Experimental results

formula	unit cell volume (measured) [Å³]
Ta2Mo2O11 (R-3m, hexagonal axes, 45 atoms per cell, 296 K, powder X-ray diffraction)	689
FeH12C2N2Cl4 (P42/ncm, Z = 4, 200 K, diffraction)	992
RuO2 (P42/mnm, 6 atoms per cell, diffraction)	63
Y3Sn3Au7 (P63/m, 26 atoms per cell, 293 K, diffraction)	540
Pb3O4 (P42/mbc, Z = 4, 293 K, diffraction)	510
Ta5N6 (P63/mcm, 22 atoms per cell, diffraction)	240
ZnH8C12N2O4 (P43212, Z = 4, 198 K, diffraction)	1210
Hf2Ga (Al2Cu type, I4/mcm, Z = 4)	237
Rb2CrH2Cl5O (Pnma, Z = 4, 168 K, diffraction)	953
Yb2Cu2O5 (Pna21, 36 atoms per cell, diffraction)	455
KAlF4 (P4/mbm, 12 atoms per cell, diffraction)	157
C8H4CuN4NiS4 (P42/mmc, Z = 2, 298 K, diffraction)	750
Zn2SeCl2O3 (P21/c, Z = 4, 123 K, diffraction)	594
Ho(HO)3 (P63/m, 14 atoms per cell)	121
Co2AlZr (L2_1 (Heusler), Fm-3m, 16 atoms per cell)	225
Lu (hcp, P63/mmc, 2 atoms per cell, 293 K)	60